Calculated properties

According to HSE06, AgYTe<sub>2</sub>O<sub>8</sub> (space group I-4) has a computed smallest direct gap of 2.51 eV, a computed E<sub>g</sub>^SOC of 2.02 eV and a computed lowest direct bandgap including spin-orbit interaction of 2.31 eV. At the HSE06 level, NaBiPo2 (space group R-3m) shows a computed smallest direct gap of 0.99 eV and a computed E<sub>g</sub>^SOC of 0.00 eV. At the r2SCANh level, SnBaRb<sub>2</sub>Te<sub>4</sub> (space group P2<sub>1</sub>/c) shows a computed smallest direct gap of 2.18 eV, a mass density of 4.49 g/cm^3 and an energy relative to the most stable decomposition products of -4 meV/atom. At the r2SCAN level, BaAg2ZnF6 (space group P21/c) shows a computed smallest direct gap of 2.55 eV. According to HSE06, TcO<sub>2</sub> (space group P4<sub>2</sub>/mnm) has a computed smallest direct gap of 0.98 eV. According to evGW0, CdP<sub>4</sub> (space group P2<sub>1</sub>/c) (on the r2SCAN structure) has a computed smallest direct gap of 1.27 eV. Measurements on it find an optical gap of 1.0 eV (monoclinic, polycrystal, 300 K, optical absorption edge). At the HSE06 level, PbSr<sub>2</sub>BaS<sub>4</sub> (space group Imma) shows a computed smallest direct gap of 3.26 eV, a computed E<sub>g</sub>^SOC of 2.86 eV and a computed lowest direct bandgap including spin-orbit interaction of 2.86 eV. According to HSE06, LuPmSe<sub>3</sub> (space group Cmcm) (remark: 4f levels left out) has a computed smallest direct gap of 1.56 eV. According to HSE06, Co<sub>2</sub>Pm<sub>5</sub>O<sub>12</sub> (space group C2/m) (remark: 4f levels left out) has a computed smallest direct gap of 0.73 eV. According to HSE06, Rb<sub>3</sub>B<sub>12</sub>H<sub>12</sub>Br (space group R-3m) has a computed smallest direct gap of 6.15 eV, a computed E<sub>g</sub>^SOC of 5.99 eV and a computed lowest direct bandgap including spin-orbit interaction of 6.03 eV. At the HSE06 level, rorisite (CaClF) shows a computed smallest direct gap of 7.29 eV and a computed E<sub>g</sub>^SOC of 7.27 eV. At the HSE06 level, tetrahedral FeLiO<sub>2</sub> shows a computed smallest direct gap of 4.73 eV. At the HSE06 level, HgGe<sub>2</sub>I<sub>4</sub> (space group R-3m) shows a computed smallest direct gap of 2.42 eV, a computed E<sub>g</sub>^SOC of 2.27 eV and a computed lowest direct bandgap including spin-orbit interaction of 2.27 eV. According to HSE06, C<sub>6</sub>H<sub>6</sub>N<sub>2</sub>O<sub>2</sub>S (space group P2<sub>1</sub>/c) has a computed smallest direct gap of 4.15 eV and a computed E<sub>g</sub>^SOC of 4.14 eV. At the HSE06 level, NiTlO<sub>3</sub> perovskite (space group P2<sub>1</sub>/c) shows a computed smallest direct gap of 1.40 eV and a computed E<sub>g</sub>^SOC of 1.13 eV. At the r2SCAN level, ordered Mg<sub>0.5</sub>Cd<sub>0.25</sub>Zn<sub>0.25</sub>O (space group I-42m) shows a computed smallest direct gap of 1.91 eV. According to HSE06, MoIn<sub>2</sub>Ba<sub>3</sub>O<sub>9</sub> (space group P-3m1) has a computed smallest direct gap of 3.05 eV and a computed E<sub>g</sub>^SOC of 2.98 eV. At the HSE06+D3 level, Ga<sub>2</sub>PtTe<sub>4</sub> (space group I4/m) shows a computed smallest direct gap of 1.38 eV, a computed E<sub>g</sub>^SOC of 0.91 eV, a mass density of 7.48 g/cm^3 and an energy relative to the most stable decomposition products of 89 meV/atom. At the HSE06 level, Na<sub>2</sub>SeF<sub>6</sub> (space group P-31m) shows a computed smallest direct gap of 5.69 eV and a computed E<sub>g</sub>^SOC of 5.63 eV. According to G0W0 from r2SCAN, tetragonal CsAuCl3 perovskite (space group I4/mmm) (on the r2SCAN+rVV10 structure) has a computed smallest direct gap of 1.22 eV. According to HSE06, IrThK<sub>2</sub>O<sub>6</sub> (space group Fm-3m) has a computed smallest direct gap of 1.56 eV. According to HSE06, C7H8CuIN2O (space group P-1) has a computed smallest direct gap of 2.84 eV, a computed E<sub>g</sub>^SOC of 2.75 eV and a computed lowest direct bandgap including spin-orbit interaction of 2.79 eV. At the HSE06 level, Mn<sub>2</sub>CaP<sub>2</sub> (space group P-3m1) shows a computed smallest direct gap of 1.54 eV. At the HSE06 level, InS (space group P63/mmc) shows a computed smallest direct gap of 1.63 eV and a computed E<sub>g</sub>^SOC of 1.63 eV. As measured, InS (Pnnm) has a band gap of 1.9 eV (single crystal, 300 K, optical measurements). As measured, InS (β, orthorhombic) has a smallest direct gap of 2.58 eV.